With DFT (r2SCAN), we obtain for TiNiAg in I4mm a lightness in the CIE L*a*b* color space of 77, an a* value of -4, a CIELAB yellow-blue coordinate b* of -3 and a chroma (C*ab) of 5.

Calculations on orthorhombic Mg2NiO3 in Immm, no. 71 (-0.5% axial strain in the [100] direction) with hybrid DFT (HSE06) yield a cell volume per atom of 9 Å3/atom.

With HSE06 with spin–orbit coupling, we obtain for mobile electrons in rhombohedral Zn2SeS in R3m, no. 160 a S at carrier concentration 1e+18 cm⁻³ and T = 300 K of -270 μV/K, a S at carrier concentration 1e+19 cm⁻³ and T = 300 K of -104 μV/K and a S at carrier concentration 1e+20 cm⁻³ and T = 300 K of -27 μV/K.

Calculations on a manganese substitutional on tungsten in monoclinic Ba2SrWO6 in C2/m, no. 12 with hybrid DFT (HSE06) (remark: further charges may be stable) yield a trap level Et − Ev (+/2−) of 1.06 eV and a trap depth Ec − Et (+/2−) of 3.23 eV.

In the lab, unstrained LaAlO3 (R-3c) shows a thermal conductivity of 9 W/(m K) (295 K). With DFT (PBEsol), we obtain for rhombohedral LaAlO3 in R-3c (+0.8% biaxial strain in the (10-10) plane) a minimum optical phonon frequency ω_min at the Γ point (imaginary modes negative) of 49.54 cm-1, a mean phonon thermal conductivity κph at a temperature of 300 K of 8.194 W m⁻¹ K⁻¹ and an isotopically pure lattice thermal conductivity κ_pure at 300 K, averaged over x, y and z of 8.201 W m⁻¹ K⁻¹.

Calculations on tetragonal beryllium hydride in I-42d, no. 122 with hybrid DFT (HSE06) yield a calculated VBM–CBM gap of 5.8 eV.

With r2SCAN+rVV10, we obtain for Ba2MgWO6(111) on top of InGaO3(0001) a work of separation of 0.60 J m-2, a shortest interfacial contact distance of 1.99 Å and an interface dipole potential step ΔV of 0.04 eV.

With DFT (r2SCAN), we obtain for orthorhombic Sr3LaCu2O8 in Amm2, no. 38 an interband contribution to ε2 at 0.5 eV of 9.1, an interband contribution to ε2 at 0.75 eV of 4.1, an interband contribution to ε2 at 1 eV of 3.3, an interband contribution to ε2 at 1.25 eV of 3.2, an interband contribution to ε2 at 1.5 eV of 3.3 and an interband contribution to ε2 at 2 eV of 4.0.

Calculations on cubic ZrNiCuIn in F-43m, no. 216 with HSEsol yield a minimum optical phonon frequency ω_min at the Γ point (imaginary modes negative) of 128.7 cm-1.

Calculations on Ge on Si's site in alpha-Si3N4 in P31c (site 6c at 0.08 0.51 0) with r2SCAN with HSE06 band edges yield a trap level Et − Ev (0/2−) of 4.95 eV and a trap depth Ec − Et (0/2−) of 1.18 eV.

Calculations on rhombohedral CePaN2 in R-3m, no. 166 with DFT (r2SCAN) yield a real relative permittivity (n² − k²) at 633 nm of -0.76 and an imaginary part of the dielectric function at 633 nm of 6.7.

With DFT (r2SCAN), we obtain for tetragonal Ta5B2P in I4/mcm, no. 140 a D(EF) of 0.17 per eV per atom.